{"compound": "Sc2SeSF2", "space_group": "P21/m", "system": "2 + 2 superlattice", "method": "GGA-PBEsol", "mean atomic volume [Å3/atom]": 14}
{"compound": "CClF3", "space_group": "Cmc2_1, #36", "system": "external pressure of 8 GPa", "method": "r2SCAN+D3(BJ)-ATM", "mean atomic volume [Å3/atom]": 12}
{"compound": "CsHgScBr6", "space_group": "P312", "method": "r2SCAN+rVV10", "mean atomic volume [Å3/atom]": 38}
{"compound": "LuCu2O4", "space_group": "I4_1/a, #88", "system": "+1% [001] uniaxial strain", "method": "GGA-PBEsol", "mean atomic volume [Å3/atom]": 10}
{"compound": "Sc5Al3N8", "space_group": "Pmmm, #47", "method": "OFR2", "mean atomic volume [Å3/atom]": 10}
{"compound": "CuInSiSe4", "space_group": "I-4, #82", "method": "DFT-LDA", "mean atomic volume [Å3/atom]": 23}
{"compound": "La2OS2", "space_group": "Pnma, #62", "method": "r²SCAN", "mean atomic volume [Å3/atom]": 23}
{"compound": "Pd5PtGe3", "space_group": "Amm2, #38", "method": "r2SCAN+SOC", "mean atomic volume [Å3/atom]": 15}
{"compound": "LaAg2Si2", "space_group": "Fmmm", "method": "r²SCAN", "mean atomic volume [Å3/atom]": 20, "expt.": "LaAg2Si2 (I4/mmm): volume 19.63 Å³/atom (diffraction)"}
{"compound": "SnV3S6", "space_group": "P6_322, #182", "method": "r²SCAN", "mean atomic volume [Å3/atom]": 19}
{"compound": "KCsO", "space_group": "P4/nmm", "method": "r²SCAN", "mean atomic volume [Å3/atom]": 28}
{"compound": "C52H46Se4", "space_group": "P-1", "method": "rVV10", "mean atomic volume [Å3/atom]": 11}
{"compound": "Ba2SnSbO6", "space_group": "Fm-3m, #225", "method": "r²SCAN", "mean atomic volume [Å3/atom]": 15}
{"compound": "Cs3LiTh3Te8", "space_group": "R-3m, #166", "method": "r2SCAN+rVV10", "mean atomic volume [Å3/atom]": 43}
{"compound": "PtCuAl", "space_group": "Imma, #74", "method": "PET-OMAD-S (machine-learned potential)", "mean atomic volume [Å3/atom]": 13}
{"compound": "Nb3MnC", "space_group": "Cmcm, #63", "method": "r²SCAN", "mean atomic volume [Å3/atom]": 15}
{"compound": "CuMg4O5", "space_group": "I4/m, #87", "method": "r2SCAN+U", "mean atomic volume [Å3/atom]": 9}
{"compound": "Fe2Co4AlGaC2", "space_group": "I4/mmm", "method": "MACE-MPA-0 (machine-learned potential)", "mean atomic volume [Å3/atom]": 11}
{"compound": "V6CN5", "space_group": "P-3m1", "method": "HSE", "mean atomic volume [Å3/atom]": 9}
{"compound": "TiPd4", "space_group": "I4/m", "method": "r²SCAN", "mean atomic volume [Å3/atom]": 15}
{"compound": "Mo2TiSi3", "space_group": "Amm2", "system": "+1.5% uniaxial strain along [010]", "method": "GGA-PBEsol", "mean atomic volume [Å3/atom]": 14}
{"compound": "Ba5Fe3W2O15", "space_group": "C2/m", "method": "r2SCAN+U", "mean atomic volume [Å3/atom]": 13}
{"compound": "PdCrTeO6", "space_group": "P4_2nm, #102", "method": "r²SCAN", "mean atomic volume [Å3/atom]": 11}
{"compound": "Li3LaAs2", "space_group": "P-3m1, #164", "method": "r2SCAN+rVV10", "mean atomic volume [Å3/atom]": 19}